Computed values

[HSE06+SOC] In2SSe2 (space group C2/m, #12), negative charge carriers (e⁻): 600 K Seebeck coefficient when doped to 1e+18 carriers per cubic centimeter = -369 μV K⁻¹, 600 K Seebeck coefficient when doped to 1e+19 carriers per cubic centimeter = -191 μV K⁻¹, 600 K Seebeck coefficient when doped to 1e+20 carriers per cubic centimeter = -114 μV K⁻¹
[r2SCAN+rVV10] AcCr4Se8 (space group R-3m, #166): EFG Vzz (Ac) = -21.0 ×10²¹ V/m², asymmetry parameter of the electric field gradient at Ac = 0.00
[DFT-r2SCAN] O4RuTb (space group P21/c, #14): ρ_calc = 7.45 g/cc, energy relative to competing phases = -35 meV/atom
[DFT-r2SCAN] Ge2MnZr6 (space group P-62m, #189): EFG Vzz (Mn) = 2.29 ×10²¹ V/m², asymmetry parameter of the electric field gradient at Mn = 0.00, abs(CQ) for Mn = 18.3 MHz, highest Mn NQR frequency = 5.49 MHz, EFG Vzz (Ge) = 3.98 ×10²¹ V/m², asymmetry parameter of the electric field gradient at Ge = 0.00
[DFT-r2SCAN] Ca2Cu2Pd (space group Immm, #71): C11 = 121 GPa, C12 = 70.1 GPa, C13 = 30.9 GPa, C22 = 110 GPa, C23 = 37.0 GPa, C33 = 87.9 GPa
[DFT-r2SCAN] Al2Ga3LuP6 (space group P3m1, #156): average electron effective mass = 0.91 m₀
[r2SCAN+rVV10] PPdSr5 (space group P21/m, #11): EFG Vzz (P) = -2.02 ×10²¹ V/m², asymmetry parameter of the electric field gradient at P = 0.47
[DFT (LDA)] Br2GeI (space group C2/m, #12), at a pressure of 2 GPa: average electron effective mass = 0.73 m₀
[DFT-PBEsol] Al6InN7 (space group R3m, #160): formation energy = -1.19 eV atom⁻¹
[DFT-r2SCAN] Al2Sn5Sr5 (space group C2/m, #12): density of states at the Fermi level with spin-orbit coupling = 0.41 per eV per atom
[r2SCAN+rVV10] AsTe4Y5 (space group I4/mmm, #139): C11 = 119 GPa, C12 = 62.9 GPa, C13 = 36.7 GPa, C33 = 103 GPa, C44 = 25.2 GPa, C66 = 81.9 GPa
[DFT-HSE06] Bi2MnSnO6 (space group R3): computed band-gap energy = 3.31 eV
[DFT-r2SCAN] CMgRuSc2 (space group P4/mmm, #123): worst-axis resistivity scaling figure of merit ρ0 × λ = 27.2 ×10⁻¹⁶ Ω m²
[DFT-HSE06] CsFeSe3Ti (space group P21/m, #11): computed smallest valence-to-conduction band separation at the same k-point = 0.99 eV
[r2SCAN+rVV10] C2/m NbTe2 (20-1)/Fm-3m Au (111) interface, fit 2: work of interfacial separation = 0.921 J m⁻², shortest nearest-neighbour distance across the interface = 2.77 angstrom, CPD = -0.277 eV
[DFT-r2SCAN] Ni3B (space group Cmcm): C_abs/V of a small sphere in water (400–700 nm) = 22 μm²/μm³, C_abs/V of a small sphere in water (700–1350 nm) = 4.3 μm²/μm³
[PBEsol+DMFT] Ga3Ge4Mn4Zn (space group Amm2, #38) (remark: doubtful: the result may owe much to the strain of another method's geometry): maximum dynamically screened moment of a d shell in the paramagnetic state = 2.517 μB, largest instantaneous d-shell magnetic moment = 2.963 μB
[DFT-r2SCAN] CuGe2Hf2 (100) (space group C2/m, #12): E_surf = 1.67 J m⁻²
[DFT-r2SCAN] AuCuS4 (space group P2/c, #13): mean onsite force constant of the copper atoms = 64 N/m, mean onsite force constant of the gold atoms = 194 N/m, mean onsite force constant of the sulfur atoms = 157 N/m
[DFT-r2SCAN] HfO2, Co diffusing interstitially, polar orthorhombic, q = +3 (remark: At the highest saddle the closed shell isn't the lowest electronic state; If the spin changes on the way, to 4 unpaired electrons, the barrier in r2SCAN could be as low as 2.86 eV; If the spin changes on the way, to 4 unpaired electrons, the barrier in HSE06 could be as low as 2.84 eV; If the spin changes on the way, to 2 unpaired electrons, the barrier in r2SCAN in the smaller cell could be as low as 3.11 eV; this method missed its lab check): diffusion barrier along [0 0 1] = 3.52 eV
[DFT-HSE06] Ca3GeO (space group Imma, #74), uniaxial [100] strain of -1%: V/N = 20.9 A^3/atom; vs experiment: unstrained Ca3GeO (Pm-3m): volume 21.14 Å³/atom (diffraction)
[r2SCAN+rVV10] MnRb4S4 (space group P42/nmc, #137): mean Bader atomic volume of rubidium = 29.5 Å3, mean Bader atomic volume of manganese = 10.7 Å3, mean Bader atomic volume of sulfur = 38.1 Å3
[DFT-r2SCAN] Y3Fe2Sn4 (space group P-1): mean net atomic charge of Y from Bader analysis = 1.58 e, mean net atomic charge of Fe from Bader analysis = -0.20 e, mean net atomic charge of Sn from Bader analysis = -1.09 e
[r2SCAN+U+rVV10] Br8MnPb3 (space group C222, #21): valence-band effective DOS at 300 K = 9.5e+18 cm^-3, ΔE to next VB (same spin) = 0.48 eV, absolute VBM↑–VBM↓ separation = 0.07 eV